First-principles data

- rhombohedral B6O (space group No. 166): AFQMC on the volume (with the RPA's size correction and r2SCAN's curve) AFQMC equilibrium volume 7.30 Å3/atom, AFQMC bulk modulus 233 GPa; vs experiment: volume 7.34 Å³/atom (diffraction), bulk modulus 228 GPa